DFT results

| formula | space group | system | experiment | theory | result |
|---|---|---|---|---|---|
| ZrO₂ | C2/m, no. 12 | - | ZrO2 (monoclinic, P21/c): formation enthalpy = -258.1 kcal/mol | GGA-PBEsol | enthalpy of formation -3.43 eV per atom |
| Hg₂FeWO₆ | Imm2, no. 44 | - | - | r2SCAN+U | maximum local moment m_max 3.89 Bohr magnetons; saturation magnetic polarisation J_s 0.00 T; energy of the lowest non-ferromagnetic order relative to the ferromagnetic state -33 meV per magnetic atom |
| KAs4O6Br | P6/mmm | - | - | r2SCAN, of the electrons alone | optical birefringence 0.332; n 1.937 |
| B2 RuAl | - | - | volume = 13.39 Å³/atom (diffraction) | GGA-PBE | cell volume per atom 13.5 Å³ per atom |
| NaInO₂ | R3̄m, no. 166 | -2.25% uniaxial strain along [0001] | - | GGA-PBEsol | Voigt–Reuss–Hill shear modulus 62.64 GPa; aggregate Young's modulus Y (VRH) 157.1 GPa; elastic stiffness constant C11 229.6 GPa; elastic stiffness constant C12 78.88 GPa; elastic stiffness constant C13 54.51 GPa |
| Na₃AgBr₄ | Pm3̄m, no. 221 | - | - | PET-OMAD-S (machine-learned potential) | transverse wave speed c_T in a polycrystalline solid 1.759 km/s; θ_D from elastic constants 200.6 K |
| RbCl₃ | I4/mcm, no. 140 | - | - | G0W0 with spin-orbit coupling | computed E_gap 5.09 eV |
| NaVWO₆ | P1̄, no. 2 | - | - | r²SCAN | ρ_calc 5.22 g/cm3; energy above the lowest-energy combination of other phases 39 meV per atom; E_coh 5.80 eV per atom |